Computed values

rhombohedral Cu3Se2 (#155) by N12 → volume 16.4 Å³ per atom [observed: Cu3Se2 (P-421m): volume = 17.54 Å³/atom (diffraction)]
HfV2Ga4 (I4/mmm) by r2SCAN meta-GGA → volume 15.3 Å³ per atom
trigonal Ta2NbSiC4 (#156) by MACE-MPA-0 (machine-learned potential) → volume 13.3 Å³ per atom
tetragonal Ca12Al14O33 (dodecacalcium hepta-aluminate) (#82) by r2SCAN meta-GGA → volume 14.5 Å³ per atom
triclinic C28H30N4O2S2 (#2) by r²SCAN+rVV10 → volume 9.2 Å³ per atom
KLaBe2Si2 (P-3m1) by r2SCAN meta-GGA → volume 22.5 Å³ per atom
monoclinic CsIr3Te8 (#12) by r2SCAN meta-GGA → volume 31.7 Å³ per atom
tetragonal FeNbO4 (ferric niobate) (#119) by r²SCAN+U → volume 12.4 Å³ per atom [observed: FeNbO4 (P2/c): volume = 10.82 Å³/atom (diffraction)]
tetragonal VRhH (#123) by r2SCAN meta-GGA → volume 9.6 Å³ per atom
PdAuIn4 (P4/mmm) by r2SCAN meta-GGA → volume 22.6 Å³ per atom
In3AlSb2As2 (C2) by SevenNet-0 (machine-learned potential) → volume 31.2 Å³ per atom
Ca2NiIO6 (P21/c) by r²SCAN+U → volume 12.0 Å³ per atom
rhombohedral La2Al2Se (#166) by r²SCAN+rVV10 → volume 26.7 Å³ per atom
Mg2La3Zn (Cmmm) by SG4 → volume 28.2 Å³ per atom
tetragonal Pt5ZnP (#123), at 5 GPa by DFT (PBEsol) → volume 14.5 Å³ per atom
monoclinic Mo3VS7Te (#6) by rev-vdW-DF2 → volume 18.5 Å³ per atom